monoclinic Y₂Pd₂Si (C2/m)
functional: PBEsol+DMFT
electronic specific heat coefficient Cel/T: 6.875 mJ/(mol K²)

tetragonal CoP (cobalt monophosphide) (I4₁md)
functional: PBEsol+DMFT
electronic specific heat coefficient Cel/T: 5.178 mJ/(mol K²)

Sc3PdGa (Cmcm)
functional: r2SCAN meta-GGA
energy above the ground-state hull: 86 meV per atom
E_coh: 4.42 eV/atom
DOS at EF: 0.54 per eV per atom
γ_band: 6.40 mJ/(mol K²)
density ρ: 5.25 g cm⁻³

orthorhombic ScSnSe₃ (Cmc2₁)
functional: r²SCAN+rVV10
energy above the ground-state hull: 76 meV per atom
E_coh: 4.30 eV/atom
DOS at EF: 0.18 per eV per atom
γ_band: 2.15 mJ/(mol K²)
density ρ: 5.15 g cm⁻³
E_form (SOC): -1.137 eV/atom

tetragonal Ta₄WRu (P4/mmm)
functional: r2SCAN meta-GGA
energy above the ground-state hull: 0.0 meV per atom
E_coh: 7.94 eV/atom
DOS at EF: 0.51 per eV per atom
γ_band: 7.20 mJ/(mol K²)
density ρ: 16.61 g cm⁻³
E_form (SOC): -0.264 eV/atom

ZrGeO4 (I41/a)
functional: a learned potential, quasi-harmonic to first order, at constant pressure, without any electrons' part, on a structure that the potential relaxed and DFT didn't
constant-pressure heat capacity at 300 K from a machine-learning potential: 105.6 J/(mol K)

orthorhombic Ti₂Mo₅Co (Pmmm)
functional: PBEsol+DMFT
electronic specific heat coefficient Cel/T: 20.400 mJ/(mol K²)

tetragonal PaIrAl₅ (P4/mmm)
functional: r2SCAN meta-GGA
energy above the ground-state hull: 0.0 meV per atom
E_coh: 5.10 eV/atom
DOS at EF: 0.65 per eV per atom
γ_band: 10.71 mJ/(mol K²)
density ρ: 7.25 g cm⁻³
E_form (SOC): -0.616 eV/atom

monoclinic Zr₂TiN₄ (C2/m)
functional: PET-MAD, harmonic, at constant volume, on a structure that the potential relaxed and DFT didn't
harmonic phonon heat capacity at 298 K calculated with a machine-learned potential: 128.8 J/(mol K)

hexagonal V₄GaSnC₂ (P6̄m2)
functional: PBEsol, harmonic, at constant volume
isochoric heat capacity at T = 298 K from harmonic lattice dynamics (DFT-PBEsol): 158.4 J/(mol K)

Y6RuO12 (R-3)
functional: r2SCAN meta-GGA
phonon entropy Sph(50 K): 21 J/(mol K)
phonon entropy Sph(100 K): 89 J/(mol K)
phonon entropy Sph(200 K): 249 J/(mol K)
phonon entropy Sph(298 K): 386 J/(mol K)
phonon entropy Sph(600 K): 678 J/(mol K)
phonon entropy Sph(1000 K): 912 J/(mol K)

Zr5Fe4Pd (P4/mmm)
functional: r2SCAN meta-GGA
energy above the ground-state hull: 103 meV per atom
E_coh: 5.28 eV/atom
DOS at EF: 0.78 per eV per atom
γ_band: 18.3 mJ/(mol K²)
density ρ: 7.65 g cm⁻³

monoclinic KSbTeSe (P2₁/m)
functional: a learned potential, harmonic, on a structure that the potential relaxed and DFT didn't
edge ratio ν_high/ν_low of the lowest-lying vibrational band gap predicted by an ML potential (1 for a gapless spectrum): 1.23
zero-point energy from a machine-learned potential: 20.5 meV per atom
vibrational entropy at 298 K from a machine-learning potential: 179.2 J/(mol K)

tetragonal MgCuAg₂ (I4̄m2)
functional: r2SCAN meta-GGA
energy above the ground-state hull: 68 meV per atom
E_coh: 2.89 eV/atom
DOS at EF: 0.28 per eV per atom
γ_band: 2.64 mJ/(mol K²)
density ρ: 7.89 g cm⁻³

triclinic Cu₆CoF₁₂ (P1̄)
functional: r²SCAN+U
energy above the ground-state hull: 82 meV per atom
DOS at EF: 0.36 per eV per atom
γ_band: 16.3 mJ/(mol K²)
density ρ: 5.02 g cm⁻³

orthorhombic Y₃SnN (Cmcm)
functional: r2SCAN meta-GGA
energy above the ground-state hull: 77 meV per atom
E_coh: 5.25 eV/atom
DOS at EF: 0.55 per eV per atom
γ_band: 6.45 mJ/(mol K²)
density ρ: 5.85 g cm⁻³
E_form (SOC): -1.170 eV/atom

monoclinic Sn₃Se₂S₂ (C2/m)
functional: r²SCAN+rVV10
heat capacity at 50 K and constant volume: 65.1 J/(mol K)
heat capacity at 100 K and constant volume: 118.3 J/(mol K)
heat capacity at 200 K and constant volume: 155.4 J/(mol K)
heat capacity at 298 K and constant volume: 165.2 J/(mol K)
heat capacity at 600 K and constant volume: 172.2 J/(mol K)
heat capacity at 1000 K and constant volume: 173.6 J/(mol K)

Mg2Pd5Al (Pbam)
functional: r2SCAN meta-GGA
energy above the ground-state hull: 0.0 meV per atom
E_coh: 4.20 eV/atom
DOS at EF: 0.20 per eV per atom
γ_band: 3.84 mJ/(mol K²)
density ρ: 8.47 g cm⁻³

tetragonal LaRuRhAs₂ (I4̄m2)
functional: r2SCAN meta-GGA
energy above the ground-state hull: 32 meV per atom
E_coh: 5.22 eV/atom
DOS at EF: 0.42 per eV per atom
γ_band: 4.95 mJ/(mol K²)
density ρ: 8.47 g cm⁻³

hexagonal YIr₃B₂ (P6/mmm)
functional: r2SCAN meta-GGA
equilibrium volume at 300 K: 13.50 Å³/atom
ρ(300 K): 14.08 g cm⁻³
bulk modulus K0 in the static approximation: 261 GPa
bulk modulus at 0 K: 257 GPa
bulk modulus at 300 K: 252 GPa
constant-pressure heat capacity at 300 K: 133.8 J/(mol K)
measured: YIr3B2 (C2/m): volume 13.18 Å³/atom (diffraction)

LaPt2Ge (Cmcm)
functional: r2SCAN meta-GGA
energy above the ground-state hull: 11 meV per atom
E_coh: 5.88 eV/atom
DOS at EF: 0.62 per eV per atom
γ_band: 5.84 mJ/(mol K²)
density ρ: 12.06 g cm⁻³
E_form (SOC): -1.059 eV/atom

orthorhombic Sr₂Ca₆Mn₈O₂₃ (Pmm2)
functional: r²SCAN+U
energy above the ground-state hull: 56 meV per atom
DOS at EF: 0.07 per eV per atom
γ_band: 6.2 mJ/(mol K²)
density ρ: 4.75 g cm⁻³

LiVO3 (R3c)
functional: a learned potential, harmonic, on a structure that the potential relaxed and DFT didn't
edge ratio ν_high/ν_low of the lowest-lying vibrational band gap predicted by an ML potential (1 for a gapless spectrum): 1.28
zero-point energy from a machine-learned potential: 77.2 meV per atom
vibrational entropy at 298 K from a machine-learning potential: 77.0 J/(mol K)

tetragonal WFe₂Ni (P4/mmm)
functional: PBEsol+DMFT
electronic specific heat coefficient Cel/T: 22.256 mJ/(mol K²)